Q: What does HSE06 hybrid DFT give for Ba2ZnAsN(10-1) (P21/m, No. 11) (top layer As, then Ba, from the bulk band edges)?
A: The surface electron affinity is 2.0 eV.

Q: What does WC give for Hf2MoIn (P4/mmm, No. 123)?
A: The volume is 20 Å³/atom.

Task: estimate the r2SCAN meta-GGA result for ZnMo2O7 (P21, No. 4) (remark: signs depend on the cell's orientation).
Answer: ions' part of the Pockels coefficient (r22) -3.44 pm/V, ions' part of the Pockels coefficient (r43) -2.17 pm/V, ions' part of the Pockels coefficient (r41) -1.01 pm/V, ions' part of the Pockels coefficient (r12) -0.38 pm/V, ions' part of the Pockels coefficient (r61) -0.27 pm/V and ions' part of the Pockels coefficient (r52) -0.36 pm/V

Task: estimate the HSE06 hybrid DFT result for MnCN2 (R-3m, No. 166).
Answer: calculated band gap 3.3 eV
When MnCN2 (R-3m) is measured, the band gap is 3.4 eV (powder, 295 K, N K-edge X-ray emission and absorption).

Q: What does r2SCAN+U give for NaMn(CO3)2 (P-1)?
A: The net magnetic moment is 0.0 μB/atom.

Task: estimate the rVV10 result for As at the Te position (site 1 of 7) in ordered WS0.25Te1.75 (P3m1, No. 156) (substituted fraction x = 1/28).
Answer: substitution energy 0.6 eV

Q: What does r2SCAN meta-GGA give for the 119Sn Mössbauer spectrum of Y12Fe6Sn (Im-3, No. 204)?
A: The isomer shift against CaSnO3 or SnO2 (Sn) is 1.65 mm/s and the quadrupole splitting (Sn) is 0.00 mm/s.

Q: What does HSE06 + SOC give for electrons in Zn3(AsO4)2·4H2O (P-1)?
A: The highest power factor over relaxation time (300 K) is 2.7 ×10¹⁰ W/(m K² s), the highest power factor over relaxation time (600 K) is 7.6 ×10¹⁰ W/(m K² s) and the highest power factor over relaxation time (900 K) is 14 ×10¹⁰ W/(m K² s).

Task: estimate the r2SCAN+rVV10 result for Tl3NbSe3S (R3m).
Answer: energy above hull 6 meV/atom, cohesive energy 3.83 eV/atom, density 6.80 g/cm³ and formation energy with spin-orbit coupling -0.648 eV/atom

Task: estimate the r2SCAN meta-GGA result for KAlSe2 (I-42d, No. 122) (remark: without LO-TO splitting).
Answer: highest zone-center phonon frequency 379 cm-1

Task: estimate the r2SCAN+rVV10 with HSE06 band edges result for R-3m Sb(01-15) on P21/c La2Si2O7(100) (remark: this method failed a lab check: a barrier's change between two metals on one substrate).
Answer: electron barrier 4.62 eV and hole barrier 2.33 eV

Q: What does DFT (PBEsol) give for AlGe (P-1, No. 2)?
A: The density of states within about 0.2 eV of the Fermi level is 0.055 states/eV per atom.

Task: estimate the r2SCAN meta-GGA result for CaSbO3 (R3, No. 146).
Answer: hole mass (in the ab plane) 10 m_e and hole mass (along c) 4.3 m_e

Q: What does r2SCAN with HSE06 band edges give for interstitial vanadium in triclinic Mg2V2O7 (remark: further charges may be stable)?
A: The transition level above valence band (+5/+4) is 1.10 eV, the transition level below conduction band (+5/+4) is 3.22 eV, the transition level above valence band (+4/+3) is 1.65 eV, the transition level below conduction band (+4/+3) is 2.67 eV, the transition level above valence band (+3/+2) is 2.12 eV and the transition level below conduction band (+3/+2) is 2.19 eV.

Task: estimate the MACE-MPA-0+D3(BJ) (machine-learned potential) result for laitakarite (Bi4Se3) (-4.5% strain applied along the [1-100] axis).
Answer: lowest optical phonon at the zone centre (negative if imaginary) 32.68 cm⁻¹

Task: estimate the r2SCAN+rVV10 result for PtSn2Nb2S10 (P-3m1, No. 164) (at p = 6 GPa).
Answer: calculated band gap 0.0 eV

Task: estimate the r2SCAN meta-GGA result for Zr4Sb2O11 (C2/c, No. 15).
Answer: shear modulus 67 GPa and Young's modulus 170 GPa

Q: What does r2SCAN meta-GGA give for Fr3K(SeO3)2 (P-3m1, No. 164)?
A: The field gradient Vzz (K) is -0.039 ×10²¹ V/m², the field gradient's asymmetry (K) is 0.00, the quadrupole coupling size (K) is 0.057 MHz, the highest NQR line (K) is 0.029 MHz, the field gradient Vzz (Se) is -32.1 ×10²¹ V/m² and the field gradient's asymmetry (Se) is 0.00.

Task: estimate the r2SCAN meta-GGA result for NiMnN2 (I-42d, No. 122).
Answer: bulk modulus 179 GPa

Task: estimate the r2SCAN meta-GGA result for In2P2O7 (P21/c).
Answer: electronic permittivity 3.10, ionic permittivity 12.2, refractive index 1.76, birefringence 0.010, reflectance below the gap 0.076 and electronic polarisability 15.9 Å³ per formula unit

Task: estimate the HSE06 hybrid DFT result for the (100) surface of V7Ge (I4/mmm) (8.4 Å film).
Answer: density of states within about 0.2 eV of the Fermi level 0.708 states/eV per atom

Q: What does r2SCAN meta-GGA give for Y5Ge3 (P63/mcm, No. 193)?
A: The volume is 25 Å³/atom.

Q: What does r2SCAN+rVV10 give for Hf2Au3 (I4/mmm, No. 139)?
A: The volume is 19 Å³/atom.

Task: estimate the HSE06 hybrid DFT result for ScAgCuSn (F-43m, No. 216).
Answer: volume 18 Å³/atom

Task: estimate the r2SCAN+rVV10 result for R-3m Sb(0001) deposited on Cmce BaSiN2(010).
Answer: shortest distance across 3.67 Å and interface dipole 2.41 eV

Task: estimate the r2SCAN with HSE06 band edges result for a vacancy on the O sublattice in KNa2O(OH) (I4mm, No. 107) (on the 2a site, fractional coordinates 0, 0, 0.36) (remark: further charges may be stable).
Answer: transition level above valence band (+2/+1) 1.66 eV, transition level below conduction band (+2/+1) 2.18 eV, transition level above valence band (+1/0) 2.11 eV and transition level below conduction band (+1/0) 1.73 eV

Task: estimate the r2SCAN meta-GGA result for ScRu2Sn (P4/mmm).
Answer: resistivity times mean free path along worst axis 14.3 ×10⁻¹⁶ Ω m²

Task: estimate the r2SCAN meta-GGA result for LaNi2GaGe (P4/nmm, No. 129).
Answer: unscreened plasma energy of free electrons 4.38 eV, least unscreened plasma energy over polarisations 3.51 eV, lowest plasmon 14.45 eV, plasmonic quality −ε1/ε2 at 633 nm 0.32, sunlight absorbed by an opaque piece 41 % and daylight through a 10 nm film 35 %

Task: estimate the vdW-DF3-opt2 result for Hg5ZnS2Te4 (P3m1, No. 156).
Answer: volume 31 Å³/atom

Task: estimate the r2SCAN meta-GGA result for ordered LaRh2Ga1.5Al0.5 (P-4m2, No. 115).
Answer: quadrupole coupling size (Al) 1.06 MHz and highest NQR line (Al) 0.319 MHz

Q: What does r2SCAN+rVV10 give for a random alloy of CdGe0.125Si0.875As2 (I-42d)?
A: The mixing energy is 0.4 meV/atom, the interaction parameter is 0.015 eV per shared site, the density is 5.16 g/cm³ and the volume above Vegard's law is 0.0 %.

Q: What does r2SCAN meta-GGA give for Bi4Ta2O11 (P-1, No. 2)?
A: The energy above hull is 0.0 meV/atom, the cohesive energy is 5.41 eV/atom, the density is 9.22 g/cm³ and the formation energy with spin-orbit coupling is -1.985 eV/atom.
Experiment gives Bi4Ta2O11 (phase not stated) a density of 9.306 g/cm³ (from XRD lattice parameters).